DFT results

compound	space group	case	method	remark	result	expt.
YRhCu2	I4/mmm, tetragonal	-	r2SCAN	-	resistivity times mean free path along worst axis 20.6 ×10⁻¹⁶ Ω m²	-
Ir2NiPt2	R-3m, rhombohedral	-	PBEsol	without LO-TO splitting	highest zone-center phonon frequency 257 cm-1	-
YScSb2	R-3m, rhombohedral	-	r2SCAN+rVV10	-	absorption of a small sphere in water (400 to 700 nm) 13 μm²/μm³; absorption of a small sphere in water (700 to 1350 nm) 4.5 μm²/μm³	-
FrRbSb3	Fmmm	-	r2SCAN+rVV10	-	energy above hull 24 meV/atom; density 4.92 g/cm³; formation energy with spin-orbit coupling -0.457 eV/atom	-
Ca2Au3Al4Si2	Cmmm	-	r2SCAN	-	shear modulus 40.7 GPa; Young's modulus 107 GPa; Poisson ratio 0.31; density 6.45 g/cm³; hydrostatic bulk modulus 91.7 GPa; universal anisotropy index 0.55	-
Bi2O5	C2/c, monoclinic	-	r2SCAN	-	computed band gap 0.00 eV	-
ZrGeO4	I41/a	-	r2SCAN+rVV10	-	density 6.06 g/cm³; energy above competing phases -15 meV/atom; cohesive energy 6.45 eV/atom	-
Fe2VO3(PO4)	Cm, monoclinic	-	r2SCAN+U shifted to the HSE06 gap	-	computed onset above band gap 0.36 eV; onset of direct absorption at 10 per μm 2.92 eV; direct absorption at 589 nm 2.1 per μm; efficiency of an ideal solar cell 0.5 μm thick by direct absorption 17.2 %	-
Ni3Pt2Ga2	C2/m, monoclinic	-	r2SCAN	-	field gradient Vzz (Ga) -3.37 ×10²¹ V/m²; field gradient's asymmetry (Ga) 0.56; quadrupole coupling size (Ga) 13.9 MHz; highest NQR line (Ga) 7.31 MHz	-
Ti5WGa4	P4/mmm, tetragonal	-	r2SCAN	-	permittivity at 633 nm (ε1) 2.7; permittivity at 633 nm (ε2) 26	-
LiFeO2	Pna21	at 600 K	r2SCAN+U	-	median free path (heat carriers) 33 nm; median speed (heat carriers) 3.2 km/s; median lifetime (heat carriers) 9.7 ps	-
KTb2CuS4	Cmcm, orthorhombic	temperature: 300 K	r2SCAN	-	lattice thermal conductivity (a) 4.6 W/(m K); lattice thermal conductivity (b) 2.1 W/(m K); lattice thermal conductivity (c) 2.5 W/(m K)	-
BeHgZnTe3	Imm2, orthorhombic	(010)-oriented surface, 6.4 Å thin film	MS1	-	surface ionization energy 4.96 eV	-
LaHO	P4/nmm, tetragonal	p-type carriers	r2SCAN+SOC	-	Seebeck coefficient at 300 K (doping 1e+18 per cm³) 492 μV/K; Seebeck coefficient at 300 K (doping 1e+19 per cm³) 297 μV/K; Seebeck coefficient at 300 K (doping 1e+20 per cm³) 124 μV/K	-
Sc6Sn2As	P-62m, hexagonal	-	r2SCAN	-	site moments (Sn) -0.03 μB; site moments (As) -0.03 μB	-
InGa3AlP5	Imm2, orthorhombic	-	r2SCAN	-	lowest optical phonon at the zone centre (negative if imaginary) 66.31 cm⁻¹; mean lattice thermal conductivity at 300 K 35.06 W/(m K); mean lattice thermal conductivity at 300 K with a single isotope of each element 36.16 W/(m K)	-
Fe5SiB2	I4/mcm, tetragonal	-	r2SCAN	-	computed band gap 0.00 eV	band gap = 0 eV (metallic, no gap)
In3SbSe6	P21/m, monoclinic	-	r2SCAN+rVV10	-	electron mass (normal to the ab plane) 0.42 m_e; electron mass (along b) 0.51 m_e; electron mass (along a) 2.0 m_e	-
Ta6Mo2Rh	C2/m	-	r2SCAN	-	interband ε2 (3 eV) 20; interband ε2 (5 eV) 13	-
Hf6Se5S	P-62m, hexagonal	-	r2SCAN	-	volume 18.8 Å³/atom	-
A15 V3Sb	-	(321)-oriented surface	r2SCAN	-	surface energy 2.31 J/m2	-
Ca2Zr7O16	R-3	-	r2SCAN	-	density 5.21 g/cm³; energy above competing phases -4 meV/atom; cohesive energy 7.26 eV/atom	-
Na3AgGe	Cmcm	-	r2SCAN	-	absorption of a small sphere in water (400 to 700 nm) 15 μm²/μm³; absorption of a small sphere in water (700 to 1350 nm) 2.8 μm²/μm³	-
Ca2PdAuAs2	P-6m2, hexagonal	-	r2SCAN	-	computed band gap 0.00 eV	-